Computed values

Task: estimate the r2SCAN result for PbRbFr$_2$F$_6$ (Fm$\bar{3}$m).
Answer: volume 23.5 Å³ per atom

Task: estimate the r2SCAN result for the Ba 3d core level of CaFe2O4-type Gd$_2$BaO$_4$ (reference: barium, in space group 229).
Answer: binding energy from the valence band top 778.00 eV, binding energy shift -2.50 eV, initial state part of the shift -4.14 eV and screening part of the shift 1.65 eV

Task: estimate the r²SCAN+rVV10 result for a-ZnO-In$_2$O$_3$-SnO$_2$ (molar ratio 67.5:22.7:9.8) (remark: a learned potential made the glass; this method failed its lab check; its conductivities tend to be low).
Answer: Allen-Feldman thermal conductivity at 300 K 0.774 W/(m K) and thermal diffusivity at 300 K 0.299 mm²/s

Task: estimate the DD-RSH-CAM result for NaKI$_2$Cl$_4$ (P$\bar{1}$).
Answer: theoretical band gap 4.62 eV

Task: estimate the r²SCAN+rVV10 result for BaPdSb (P-6m2).
Answer: formation energy -1.02 eV per atom

Task: estimate the HSE06 result for MoScN$_3$ (Ama2) ((100) biaxial strain, ε = +4.5%).
Answer: volume 13.7 Å³ per atom

Task: estimate the r²SCAN+rVV10 result for CsRbAg2I4 (I222).
Answer: field gradient Vzz (Cs) 3.38 ×10²¹ V/m², field gradient's asymmetry (Cs) 0.28, quadrupole coupling size (Cs) 0.280 MHz, highest NQR line (Cs) 0.060 MHz, field gradient Vzz (Rb) 1.74 ×10²¹ V/m² and field gradient's asymmetry (Rb) 0.70

Q: What does HSE06 give for TiGeN$_2$O (Cc)?
A: The longitudinal speed of sound in a polycrystal is 6.685 km/s, the transverse speed of sound in a polycrystal is 3.507 km/s and the elastic Debye temperature is 470.0 K.

Task: estimate the r²SCAN+rVV10 result for CsGdZnTe3 (Cmcm).
Answer: theoretical least direct gap 1.79 eV and theoretical band gap with spin-orbit coupling 1.54 eV
In experiments on CsGdZnTe3 (Cmcm), the band gap is 2.12 eV (orthorhombic, approximate) and the optical gap is 2.13 eV (at an unstated temperature, by optical absorption, on a single crystal).

Task: estimate the r2SCAN result for the (01-12) surface of LiSbF6 (R-3) (ending in F over 2 F).
Answer: filled surface states above valence top 0.32 eV and tensile surface stress averaged over directions 0.2 N/m

Task: estimate the r²SCAN+U result for Cs2Cu2Si8O19 (P21/m).
Answer: energy above hull 0.0 meV/atom and density 3.08 g/cm³

Q: What does r²SCAN+rVV10 give for CuAl(001) [C2/m] with a Pt(100) [Fm$\bar{3}$m] overlayer?
A: The work of separation is 5.70 J/m², the shortest distance across is 2.43 Å and the contact potential is 1.74 eV.

Q: What does r2SCAN give for Ti$_3$GeN (Cmcm)?
A: The electron phonon coupling lambda is 0.33, the three lowest branches share of lambda is 15 %, the superconducting temperature is 0.00 K, the superconducting temperature anisotropic is 0.00 K, the Sommerfeld coefficient with phonon enhancement is 7.2 mJ/(K² mol of formula units) and the states of both spins at Fermi level is 0.46 per eV per atom.

Task: estimate the HSE06 + spin-orbit coupling result for galena (lead(II) sulfide).
Answer: undoped carriers of each sign (300 K) 1.1e+16 per cm³, undoped carriers of each sign (600 K) 6.4e+17 per cm³ and undoped carriers of each sign (900 K) 3.6e+18 per cm³

Task: estimate the r2SCAN result for Co$_5$Zr$_4$Hf (P4/mmm).
Answer: unscreened plasma energy of free electrons 4.69 eV, least unscreened plasma energy over polarisations 4.23 eV, lowest plasmon 15.43 eV, sunlight absorbed by an opaque piece 49 %, daylight through a 10 nm film 26 % and width of hyperbolic range 0.00 eV

Task: estimate the r²SCAN+rVV10 result for C30H30CoN4O10 (P-1).
Answer: distance to the next valence band of its spin 0.05 eV and distance to the valence top of the other spin 0.30 eV

Task: estimate the r²SCAN with HSE06 band edges result for a Ru$_2$Si/Si(111) Schottky contact, with interfacial Ga (remark: this method failed its lab check).
Answer: electron barrier 0.71 eV and hole barrier 0.40 eV

Q: What does HSE06 + spin-orbit coupling give for monoclinic gallium telluride (C2/m)?
A: The undoped Seebeck coefficient with scattering by density of states (900 K) is -42 μV/K.

Q: What does r²SCAN+U+rVV10 give for CoAgNaBr$_4$ (I$\bar{4}$)?
A: The effective density of valence states at 300 K is 6.2e+19 per cm³, the distance to the next valence band of its spin is 0.54 eV and the distance to the valence top of the other spin is 0.06 eV.

Q: What does r²SCAN with HSE06 band edges give for the point defect F$_{\mathrm{O}}$ in TiGa$_4$O$_8$ (C2/m) (4i site, fractional coordinates 0.17, 0, 0.22, growth regime where this defect forms most readily) (remark: further charges may be stable)?
A: The formation energy with Fermi level at valence band top (charge +1) is -3.55 eV.

Task: estimate the optB86b-vdW result for a sheet of BiTe$_2$ (C2/m) (2 monolayers).
Answer: theoretical smallest direct gap 0.795 eV

Task: estimate the r2SCAN result for LaSrSi$_4$N$_7$ (P6$_3$mc).
Answer: distance to the next valence band 0.21 eV

Task: estimate the r²SCAN+rVV10 result for SnCdO$_2$ (Pmn2$_1$) (uniaxial strain ∥ [010]: +1.5%, transverse dimensions constant).
Answer: energy relative to the unstrained cell 0.267 meV/atom and uniaxial stress, positive in tension 0.655 GPa

Q: What does r²SCAN+rVV10 give for AlCdCsCl$_6$ (P312)?
A: The hole mass (in the ab plane) is 5.8 m_e and the hole mass (along c) is 35 m_e.